Calculations on O2 Te1 (#2) with r2SCAN shifted to the HSE06 gap yield a zero-frequency electronic refractive index of 2.16, an electronic dielectric constant of 4.64, a refractive index n (λ = 589 nm) of 2.24, a long-wavelength birefringence of 0.246, a birefringence at 589 nm of 0.291 and an Abbe number of 19. When O2 Te1 (alpha, tetragonal paratellurite, P41212) is measured, the electronic permittivity is 5.38 (single crystal, along c, 300 K, FT-IR reflectance). When O2 Te1 (phase not stated) is measured, the refractive index is 2.26 (at 633 nm, circularly polarised light). When O2 Te1 (tellurite, Pbca) is measured, the size of the birefringence is 0.35 (single crystal, at 671 nm). Calculations on Hf1 La2 O5 (#62) with r²SCAN yield an effective mass of electrons along the crystallographic a axis of 1.0 m_e, a b-axis electron effective mass of 2.8 m_e and an effective mass of electrons along the crystallographic c axis of 11 m_e. Calculations on Au1 Fe1 Ni1 (#44) with r²SCAN yield a colour parameter L* of 85, a colour parameter a* of -2, a color parameter b* of 6 and a CIELAB chroma of 6. Calculations on B3 Fe1 Mo3 (#63) with r2SCAN + spin-orbit coupling yield a μ_orb of Fe (spins ∥ a) of 0.057 μB and a Fe orbital moment for magnetization along the b axis of 0.041 μB. Calculations on Cu2 La1 O2 Te2 Y1 (#99) with MACE-MPA-0 (machine-learned potential) yield a G_Hill of 26.58 GPa, a Young's modulus (Voigt–Reuss–Hill average) of 71.14 GPa, an elastic constant C11 of 139.3 GPa, an elastic constant C12 of 45.57 GPa, an elastic constant C13 of 52.49 GPa and an elastic constant C33 of 91.37 GPa. With r2SCAN+DMFT at 600 K with a fixed double counting, we obtain for Co3 Rh1 Sn2 Ti2 (#224) (double counting: fixed, bands: r2scan, kelvin: 600) a minimum of the magnetic-ion character at the VBM and at the CBM (DMFT, 0 if gapless or if the gap is set by a wide band) of 0.00 %. With r2SCAN with HSE06 band edges, we obtain for a film of VB2 on Si(001) (remark: this method failed its lab check) an electron injection barrier of 0.50 eV and a hole injection barrier of 0.62 eV. Calculations on Ge5 Si2 Sn1 (#35) with PET-OMat-S (machine-learned potential) (remark: without LO-TO splitting) yield a highest Γ-point phonon frequency of 363 cm⁻¹. Calculations on Mg1 O6 Te1 Zn2 (#15) with r²SCAN yield an electron DOS effective mass of 0.32 m_e, an effective conduction band density of states (300 K) of 4.6e+18 cm^-3, an energy separation to the next conduction band of 2.14 eV, a hole effective mass of 4.0 m_e, a valence band DOS mass of 13 m_e and a valence band effective density of states Nv at 300 K of 1.1e+21 cm^-3. With r²SCAN, we obtain for LaMgPtAu (R3m) a DOS at the Fermi level of 0.42 per eV per atom. With r²SCAN, we obtain for Mn3Co (Cmcm) a minimum Mn–Mn interatomic distance of 2.50 Å and a minimum Mn–Co interatomic distance of 2.52 Å. Calculations on MgNbCu2 (Fm-3m) with r²SCAN yield an atomic volume of 15 Å^3/atom. With r²SCAN, we obtain for Y2Au2Zn3 (C2/m) a small-sphere absorption in water over the 400–700 nm range of 24 μm²/μm³ and a small-sphere absorption in water over the 700–1350 nm range of 4.3 μm²/μm³. With r²SCAN, we obtain for Li1 N1 O3(10-14) surface (#167) a VBM depth below vacuum of 7.3 eV. Calculations on Mg2 Pd1 Sr1 (#63) with r2SCAN, from the Fermi surface yield a mean plasma frequency of 4.41 eV. Calculations on Y5Cu (P4/mmm) with r²SCAN yield a net magnetization of 0.0 μB per atom. With GGA-PBEsol, we obtain for ε-W2C a density of states within about 0.2 eV of the Fermi energy of 0.555 states/eV per atom. Calculations on a (010)-cut slab of As1 Mg1 P1 Si1 (thickness ≈ 8 Å, indexed as {110} in the underlying tetragonal cell) with GGA-PBEsol yield a VBM depth below vacuum of 5.2 eV. Calculations on Al1 I3 (#14) with r2SCAN+rVV10 yield an E_f of -0.7 eV/atom. When it is measured, the formation enthalpy is -310 kJ/mol (298 K). Calculations on Bi2 O6 Sn1 Zn1 (#146) with revPBE0 yield a computed electronic band gap of 5.0 eV. With r²SCAN, we obtain for Ge1 Li2 Ra1 Se4 (#121) (+1.6% biaxial strain parallel to (001), zero out-of-plane strain) a lowest zone-center optical phonon frequency (negative if imaginary) of 56.25 cm⁻¹. With r²SCAN, we obtain for As2 Ti1 V1 (#164) an atomic volume of 17 Å^3/atom. With r²SCAN, we obtain for type-II clathrate Na3Si17 a small-sphere absorption in water over the 400–700 nm range of 3.8 μm²/μm³ and a small-sphere absorption in water over the 700–1350 nm range of 15 μm²/μm³. With r2SCAN+U, we obtain for a statistically disordered mixed crystal of LaVxTi1−xO3 (x = 0.5) (#62) an enthalpy of mixing of -13.4 meV atom⁻¹, an Ω (regular solution model) of -0.268 eV per shared site, a net spin moment ms of 0.00 μB per atom, a density ρ of 6.32 g/cm³ and a relative excess volume V^E/V_Vegard of 0.3 %.